DFT results

alpha-GaO(OH) in #62
functional: r²SCAN
quadrupole coupling size (H): 0.194 MHz
highest NQR line (H): 0.146 MHz

FeGe2 in I4/mcm
functional: GGA-PBEsol
bulk modulus: 149 GPa

LuHfOsB2 in #127
functional: r²SCAN
density: 13.97 g/cm³
energy above competing phases: 91 meV/atom
cohesive energy: 6.94 eV/atom
states at Fermi level: 0.15 per eV per atom

Sn2SbO6 in #136
functional: r²SCAN
colour CIELAB (L*): 41
colour CIELAB (a*): 7
colour CIELAB (b*): 20
colour CIELAB (C*): 21

Cu2CdSiTe2Se2 in #42, hydrogen in an interstitial position (H(i)), in the growth that favours it most
functional: r²SCAN+rVV10 with HSE06 band edges
formation energy with Fermi level in mid gap: 1.67 eV

UOBr in R-3m
functional: r²SCAN+rVV10
colour CIELAB (L*): 49
colour CIELAB (a*): 8
colour CIELAB (b*): 16
colour CIELAB (C*): 18

PdF3 in R-3c
functional: PET-OMat-S (machine-learned potential)
volume: 13.8 Å³ per atom
observed: volume 12.78 Å³/atom (diffraction)

I4/mcm Mo5Si3(110) on Fm-3m HfO2(110)
functional: r²SCAN+rVV10 with HSE06 band edges
remark: this method failed a lab check: a barrier's change between two metals on one substrate
electron barrier: 1.79 eV
hole barrier: 3.64 eV